Crystal; Symmetry; Case; Functional; Remark; Result; expt.
La6CuZn5; Immm; -; r2SCAN; -; "unscreened plasma energy of free electrons 3.67 eV; least unscreened plasma energy over polarisations 3.46 eV; lowest plasmon 11.71 eV; plasmonic quality −ε1/ε2 at 633 nm 0.16; sunlight absorbed by an opaque piece 37 %; daylight through a 10 nm film 22 %"; -
Sc4Ni3In; R-3m; -; r2SCAN; -; volume 17.3 Å³/atom; -
1T-cobalt ditelluride; -; -; LDA; -; volume 21.1 Å³/atom; CoTe2 (Pnnm): volume = 21.60 Å³/atom (diffraction)
amorphous Si64B30Ge6 oxide; -; -; r²SCAN+rVV10; "a learned potential made the glass; the cells have voids"; "harmonic heat capacity (500 K) 0.982 J/(g K); harmonic heat capacity (600 K) 1.05 J/(g K)"; -
Hf2ZrNbS8; P3m1; -; LDA; -; density of states within about 0.4 eV of the Fermi level 0.235 states/eV per atom; -
hafnium pentatelluride; Cmcm; at 600 K; r²SCAN+rVV10; -; "frequency below which heat is carried (50%) 34 cm-1; frequency below which heat is carried (90%) 95 cm-1"; -
amorphous boron silicon phosphorus oxide (Si/(B+Si+P) = 0.4, P/(B+Si+P) = 0.11); -; -; r²SCAN with HSE06's shift; a learned potential made the glass; "calculated Tauc gap 7.899 eV; refractive index at 633 nm 1.483"; -
Zr2Co3Ge; P63/mmc; -; r2SCAN; -; net moment 0.00 μB/atom; -
BeZnSn2As4; I-4; (110) surface plane; r²SCAN+rVV10; -; surface energy 0.88 J/m2; -
Ta7V; R-3m; -; MS-B86bl; -; density of states within about 0.2 eV of the Fermi level 1.364 states/eV per atom; -
TeSe; P1; -; r²SCAN+rVV10 with HSE06 band edges; only lower bounds; n type limit below conduction band 0.13 eV; -
Sc5MgSb6; C2/m; 121Sb nuclear gamma resonance (NGR) spectrum; r²SCAN+rVV10; -; mean isomer shift against InSb 1.08 mm/s; -
Sr3Fe2TiO9; P-3m1; -; r²SCAN+U; -; "elastic constant (C11) 315 GPa; elastic constant (C12) 98.2 GPa; elastic constant (C13) 92.0 GPa; elastic constant (C33) 324 GPa; elastic constant (C44) 98.1 GPa; elastic constant (C14) 10.2 GPa"; -
Ga6AsSb5; C222; -; PET-MAD-S 1.6 (machine-learned potential); -; bulk modulus 51 GPa; -
orthorhombic InGaN2(010) [wurtzite (10-10)] with a tetragonal NbPd3(112) overlayer; -; -; r²SCAN+rVV10; -; "shortest distance across 1.99 Å; interface dipole 0.92 eV"; -
Ba2Cu2CoO2S2; I4/mmm; -; r2SCAN; -; net moment 0.00 μB/atom; -
Sn3O4; P21/c; Cl on O's site, site 4e at 0.23 0.68 0.5; HSE06; -; "zero phonon line (hole capture at charge 0) 2.19 eV; relaxation energy (hole capture at charge 0) 0.44 eV; mean phonon energy (hole capture at charge 0) 38 meV; lower bound on the Huang Rhys factor (hole capture at charge 0) 11.7; classical barrier to nonradiative capture (hole capture at charge 0) 1.73 eV; emission peak if radiative (hole capture at charge 0) 1.75 eV"; -
LuHf2Os6; R-3m; -; r2SCAN; -; net moment 0.00 μB/atom; -
UB12H12; P31c; -; r2SCAN; -; "mean Bader basin volume (U) 22.3 Å³; mean Bader basin volume (B) 6.5 Å³; mean Bader basin volume (H) 9.8 Å³"; -
CrVO3; R32; -; r²SCAN+U; -; bulk modulus 229 GPa; -
PdPt15Zn4; P4/mmm; -; r2SCAN; -; states at Fermi level with spin-orbit coupling 0.85 per eV per atom; -
Fe2Co2Sn; R-3m; -; LDA; -; "elastic constant C13 131.7 GPa; elastic constant C33 326.8 GPa; elastic constant C44 67.13 GPa; largest spin moment on one atom 2.459 μB; magnetocrystalline anisotropy (positive for an easy axis) 0.096 meV/atom; magnetocrystalline anisotropy per volume (positive for an easy axis) 1.277 MJ/m³"; -
amorphous Fe-B (27 at.% B, balance Fe); -; -; r2SCAN; a learned potential made the glass; "harmonic heat capacity (500 K) 0.531 J/(g K); harmonic heat capacity (600 K) 0.542 J/(g K)"; -
Sn2(BF4)F3; Pnma; -; r2SCAN; -; "density 3.93 g/cm³; energy above competing phases -11 meV/atom; cohesive energy 4.59 eV/atom"; -
BaMnC; P4/nmm; -; r²SCAN+rVV10; -; "shear modulus 20.7 GPa; Young's modulus 55.5 GPa; Poisson ratio 0.34; density 5.55 g/cm³; hydrostatic bulk modulus 52.9 GPa; universal anisotropy index 35"; -
Au2O(SeO3)2; Pba2; interstitial Cu; r²SCAN+rVV10 with HSE06 band edges; further charges may be stable; "transition level above valence band (+2/+1) 0.77 eV; transition level below conduction band (+2/+1) 2.23 eV"; -
amorphous Hf2Si2N2O5; -; Si_{O}, mean over sites; HSE06; "this method failed its lab check in oxides; a learned potential made the glass"; "transition level above valence band (+2/-1) 2.94 eV; transition level below conduction band (+2/-1) 1.45 eV"; -
rubidium vanadyl phosphate; P212121; -; r²SCAN+U; -; "rms displacement at 298 K (Rb, a) 0.110 Å; rms displacement at 298 K (Rb, b) 0.139 Å; rms displacement at 298 K (Rb, c) 0.137 Å; rms displacement at 298 K (V, a) 0.096 Å; rms displacement at 298 K (V, b) 0.092 Å; rms displacement at 298 K (V, c) 0.097 Å"; -
Gd2Hf2O5S2; I4/mmm; -; r2SCAN; -; sizes of spin moments (with spin-orbit coupling, Gd) 6.90 μB; -
Co2CuAl4; C2/m; -; PET-OMat-S (machine-learned potential); -; "shear modulus (Hill average) 41.87 GPa; Young's modulus (Hill average) 111.2 GPa; Poisson's ratio (Hill average) 0.328; longitudinal speed of sound in a polycrystal 5.693 km/s; transverse speed of sound in a polycrystal 2.880 km/s; elastic Debye temperature 402.7 K"; -
NbCuTe2; P21/m; -; PET-OMat-S (machine-learned potential); -; energy of formation -0.34 eV/atom; -
Pb3O4; Pbam; -; r2SCAN; -; highest polar longitudinal frequency 518 cm-1; -